SrNbF6 (C2) | r2SCAN | electron density of states mass: 36 m_e | effective density of conduction states at 300 K: 5.5e+21 per cm³ | distance to the next conduction band of its spin: 0.02 eV | hole density of states mass: 32 m_e | effective density of valence states at 300 K: 4.5e+21 per cm³ | distance to the next valence band of its spin: 0.00 eV
HoCoO3 (Pnma) | r²SCAN0 | volume: 9.9 Å³ per atom; vs expt.: volume = 10.27 Å³/atom (diffraction)
SrZnOS (P63mc) | r2SCAN | volume: 19.2 Å³ per atom
intermetallic Ca2AgAu4Zn3 (P-4m2) | r2SCAN | states at Fermi level with spin-orbit coupling: 0.36 per eV per atom
ordered Mg0.5Hg0.5SnAs2 (I-4) | r²SCAN+rVV10 | energy above hull: 13 meV/atom | cohesive energy: 2.93 eV/atom | density: 5.71 g/cm³ | formation energy with spin-orbit coupling: -0.222 eV/atom
Cs3PbU3Se8 (cesium lead uranium selenide) (R-3m) | HSE06 | calculated band gap: 0.76 eV
intermetallic Sc2MgMo (Pmmm) | r2SCAN | formation energy: 0.09 eV per atom
Cs4InBr7 (cesium indium bromide) (C2) | r²SCAN+rVV10 | energy above hull: 84 meV/atom | cohesive energy: 3.02 eV/atom | density: 4.00 g/cm³
Hf4CN3 (R-3m) | r2SCAN | mean Bader basin volume (Hf): 11.1 Å³ | mean Bader basin volume (C): 13.3 Å³ | mean Bader basin volume (N): 12.3 Å³
K3TiS3 (potassium titanium sulfide) (C2/m) | r²SCAN with spin–orbit coupling | valence spin splitting: 0.00 meV | valence spin splitting coefficient α: 0.00 eV Å | conduction spin splitting: 0.00 meV | conduction spin splitting coefficient α: 0.00 eV Å
Rb2Ag4S3 (rubidium silver sulfide) (C2/m), cadmium-for-silver substitution, Wyckoff position 4i (0.49, 0, 0.63), at the chemical potential limit that most favours the defect | r²SCAN with HSE06 band edges | formation energy with Fermi level in mid gap: 0.55 eV
KNiIrCl6 (potassium nickel iridium chloride) (P312) | r²SCAN+U+rVV10 | sizes of spin moments (with spin-orbit coupling, Ni): 1.68 μB | net spin moment (with spin-orbit coupling): 2.00 μB per formula unit
ordered Cs1.5Rb0.5NaBi (P3m1) | r²SCAN+rVV10 | hole mass (in the ab plane): 2.8 m_e | hole mass (along c): 2.5 m_e
LaB3O6 (C2/c), O vacancy, site 8f at 0.11 0.11 0.72 | DD-RSH-CAM (remark: further charges may be stable) | transition level above valence band (+2/0): 5.50 eV | transition level below conduction band (+2/0): 4.13 eV
intermetallic LaAl8 (I4/mmm) | r2SCAN | width of hyperbolic range: 0.00 eV | mean interband ε2 from 800 to 2500 nm: 80
intermetallic SrMg2InSn (I4mm) | r2SCAN | permittivity at 633 nm (ε1): -1.1 | permittivity at 633 nm (ε2): 25
Ti3Rh4In (R-3m) | r2SCAN | mean interband ε2 from 800 to 2500 nm: 31
BaSr2Sc2O6 (barium strontium scandium oxide) (I4/mmm) | PBEsol | bulk modulus: 108 GPa
MgS (magnesium sulfide) (P63mc) | r2SCAN | electron Frohlich coupling: 0.895 | electron polaron binding: 49 meV | electron polaron mass: 0.33 m_e | mean longitudinal polar phonon: 54 meV
TaVS4 (tantalum vanadium sulfide) (P2/m) | r²SCAN with spin–orbit coupling | magnetic anisotropy energy: 0.050 meV per magnetic atom
intermetallic DyPtBi (F-43m), interstitial boron | r2SCAN (remark: 4f moments left out) | binding energy of one added B atom: -3.73 eV | volume that one added B atom takes up: 8.2 Å³ | change of the cell's net moment with one B atom added: 0.97 μB
rutile SnO2 (P42/mnm), vacancy-fluorine pair (V_Sn–F_O) | PBE0 (remark: F_O–v_Sn can rearrange into a lower defect; v_Sn(-4) may not be converged; v_Sn can rearrange into a lower defect) | binding energy (positive if they attract) (F_O(+1) + v_Sn(-4) → F_O–v_Sn(-3)): 2.77 eV
Ca2Mo3O8 (calcium molybdenum oxide) (P-1) | r²SCAN+U and HSE06 | electronic permittivity: 4.56 | ionic permittivity: 8.67 | refractive index: 2.14 | birefringence: 0.484 | reflectance below the gap: 0.131 | electronic polarisability: 22.6 Å³ per formula unit
Cs3AlGe2O7 (C2/c) | r2SCAN | rms displacement along one axis at 0 K (Cs): 0.048 Å | rms displacement along one axis at 0 K (Al): 0.047 Å | rms displacement along one axis at 0 K (Ge): 0.039 Å | rms displacement along one axis at 0 K (O): 0.065 Å
intermetallic MgPt2In2 (Pmmn) | r2SCAN | resistivity times mean free path along worst axis: 15.2 ×10⁻¹⁶ Ω m²
ScPt7Ge2 (scandium platinum germanide) (I4/mmm) | r2SCAN | absorption of a small sphere in water (400 to 700 nm): 11 μm²/μm³ | absorption of a small sphere in water (700 to 1350 nm): 4.7 μm²/μm³
Y6CuSe3S2 (C2/m) | r2SCAN | elastic constant (C46): 18.7 GPa
Ti2RhCu2Ge2Si2 (Pnma) | r2SCAN | formation energy: -0.40 eV per atom
IrB (iridium boride) (P63/mmc) | r2SCAN | density of states within about 0.2 eV of the Fermi level: 0.140 states/eV per atom
SrHI (P4/nmm) | diffusion Monte Carlo on cohesion (with LDA's fixed nodes, against r²SCAN) | correction by diffusion Monte Carlo to the cohesive energy: 0.05 eV per atom
intermetallic Mg2ScCu (P4mm), neutral copper antisite on the magnesium site (12-fold site), 32-atom simulation cell | LDA | density of states within about 0.4 eV of the Fermi level: 0.655 states/eV per atom
BaTiGeO5 (C2/c), mobile holes (h⁺) | HSE06 with spin–orbit coupling | Seebeck coefficient at 900 K (doping 1e+18 per cm³): 872 μV/K | Seebeck coefficient at 900 K (doping 1e+19 per cm³): 674 μV/K | Seebeck coefficient at 900 K (doping 1e+20 per cm³): 475 μV/K | Seebeck coefficient at 900 K (doping 1e+21 per cm³): 277 μV/K